Within DFT (r2SCAN), Mn-site Ni in Rb2MnF5 (P4/mmm) (substituted fraction x = 1/4) is found to have a c of 4.031 Å and an average distance from the impurity site to the 6 nearest atoms of 1.977 Å.

Within DFT (r2SCAN), BaFe2PAs (I4mm) (uniaxial [100] strain of -0.75%) is found to have a c of 12.62 Å, a crystallographic density Dx of 6.359 g/cm³, a nearest-neighbor distance averaged over all atoms of 2.438 Å, a shortest bond length from As to its first coordination sphere of 2.296 Å, a longest center-to-vertex distance in the As coordination polyhedron of 2.303 Å and a ⟨ε⊥⟩ of 0.233 %.

AlHCl (I4/mmm) was studied in DFT (r2SCAN) (remark: doubtful: two programs disagree under PBEsol), where its c equals 17.07 Å.

When unstrained Ti2CGe (P63/mmc) is measured, c = 12.93 Å (powder) and the density is 5.68 g/cm³ (theoretical density from lattice parameters). Within DFT (r2SCAN), Ti2CGe MAX phase (P63/mmc) (+1% biaxial strain in the (10-10) plane) is found to have a c of 13.02 Å, a crystallographic density Dx of 5.555 g/cm³, a nearest-neighbor distance averaged over all atoms of 2.276 Å, a shortest bond length from C to its first coordination sphere of 2.118 Å, a longest center-to-vertex distance in the C coordination polyhedron of 2.133 Å and an out-of-plane strain normal to (10-10) of -0.589 %.